First-principles data

Experiment gives ThO2 (Fm-3m) a volume of 14.57 Å³/atom (diffraction).
Q: What does optB86b-vdW give for thoria [Fm-3m, no. 225]?
A: The volume is 14.6 A^3/atom.

Task: estimate the r²SCAN result for ThPdIn [P-62m, no. 189].
Answer: volume 23.3 A^3/atom

Task: estimate the PET-MAD-S 1.6 (machine-learned potential) result for ordered Na0.5Li1.5SrS2 [Cm, no. 8].
Answer: volume 21.5 A^3/atom

Task: estimate the r²SCAN result for AgCu2RuF8 [P-1, no. 2].
Answer: volume 13.1 A^3/atom

Q: What does r²SCAN give for Zr3Pt3As4 [I-43d, no. 220]?
A: The volume is 18.6 A^3/atom.

Task: estimate the r²SCAN result for Ta2V3Ir [P63/mmc].
Answer: volume 15.0 A^3/atom

Experiment gives MoO(PO4) (Cc) a volume of 12.23 Å³/atom (300 K, diffraction).
Task: estimate the r2SCAN+U result for MoO(PO4) [P-1, no. 2].
Answer: volume 12.8 A^3/atom

Task: estimate the r2SCAN+U result for Ca6NpO8 [Fm-3m, no. 225].
Answer: volume 15.1 A^3/atom

Q: What does r2SCAN+rVV10 give for a statistically disordered mixed crystal of AlxMn1−xSb (x = 0.733) [F-43m, no. 216]?
A: The volume is 29.3 A^3/atom.

Q: What does HSE give for ordered Sn0.1Ge0.3Si0.6 [R3m, no. 160] ((0001) in-plane biaxial strain of +1.2%)?
A: The volume is 22.7 A^3/atom.

In the lab, NbBr4 (C2/m) shows a volume of 28.93 Å³/atom (298 K, diffraction).
Q: What does r2SCAN+rVV10 give for niobium tetrabromide [C2/m, no. 12]?
A: The volume is 28.8 A^3/atom.

Task: estimate the r²SCAN result for LaCo2Ge2 [I4/mmm, no. 139].
Answer: volume 17.0 A^3/atom

Q: What does r2SCAN+rVV10 give for Na4Bi3MnSe8 [R-3m, no. 166]?
A: The volume is 25.2 A^3/atom.

Task: estimate the r2SCAN+rVV10 result for WNi3P5 [C2/m].
Answer: volume 13.6 A^3/atom

Q: What does PET-OMat-S (machine-learned potential) give for TaSi [Cmmm, no. 65]?
A: The volume is 15.9 A^3/atom.

Q: What does r²SCAN give for Sc2Pd6B [P4/mmm]?
A: The volume is 15.1 A^3/atom.

Q: What does r²SCAN give for Ti2TaRu [P4/mmm]?
A: The volume is 15.9 A^3/atom.

Task: estimate the r2SCANh result for Al8SbAs7 [F-43m].
Answer: volume 23.5 A^3/atom

Task: estimate the r2SCAN+rVV10 result for Sc5HfN5 [C2/m, no. 12].
Answer: volume 12.4 A^3/atom

Task: estimate the rVV10 result for HfSeS [P3m1, no. 156].
Answer: volume 24.2 A^3/atom

Task: estimate the GGA-PBEsol result for Ti4RuPd [P4/mmm, no. 123] ((001) in-plane biaxial strain of -2%).
Answer: volume 14.9 A^3/atom

Task: estimate the r2SCAN+D3(BJ)-ATM result for Ti5MoCN5 [P3m1, no. 156].
Answer: volume 9.6 A^3/atom

Task: estimate the r²SCAN result for Y4AgZn3 [R-3m, no. 166].
Answer: volume 22.9 A^3/atom

Q: What does HSE give for Sc3SnN2 [P6_3/mmc, no. 194]?
A: The volume is 14.9 A^3/atom.

Q: What does SevenNet-l3i5 (machine-learned potential) give for tau-manganese aluminum [P4/mmm, no. 123] ((110) in-plane biaxial strain of -1.6%)?
A: The volume is 13.0 A^3/atom.

Task: estimate the r2SCAN+rVV10 result for NbMoMn4AlSn [P4/mmm, no. 123].
Answer: volume 15.4 A^3/atom

Q: What does r²SCAN give for Ti2MnIr [P4/mmm, no. 123]?
A: The volume is 14.0 A^3/atom.

Measurements on Ca2BN2Cl (Pnma) find a volume of 16.94 Å³/atom (diffraction).
Task: estimate the r²SCAN result for Ca2BN2Cl [Pnma].
Answer: volume 16.9 A^3/atom

Q: What does HSE give for B7P2Bi3Sb2 [R3m, no. 160]?
A: The volume is 17.0 A^3/atom.

Q: What does SevenNet-l3i5+D3(BJ) (machine-learned potential) give for ordered Mg0.5Cd0.5BeSe2 [P3m1, no. 156]?
A: The volume is 21.7 A^3/atom.

Experiment gives Ce2AuP2O (C2/m) a volume of 20.25 Å³/atom (293 K, diffraction).
Q: What does r²SCAN give for Ce2AuP2O [P-1, no. 2]?
A: The volume is 20.5 A^3/atom.

Q: What does r2SCAN+rVV10 give for ordered Cs0.5K0.5ZnSb [P-3m1, no. 164]?
A: The volume is 33.0 A^3/atom.